Computed values

- orthorhombic Bi2SiO5 in Cmc2_1, #36: r²SCAN+rVV10 bulk modulus 87 GPa; vs observed: Bi2SiO5 (monoclinic ferroelectric, Cc): bulk modulus 69 GPa (300 K, high-pressure synchrotron powder XRD)
- Cu4Fe2O5 in Pc, #7: r²SCAN+U bulk modulus 84 GPa
- Nb2OsB2 in P4/mnc: r2SCAN bulk modulus 300 GPa
- Ca2Cu2BiAs in P-6m2, #187: PBEsol bulk modulus 58 GPa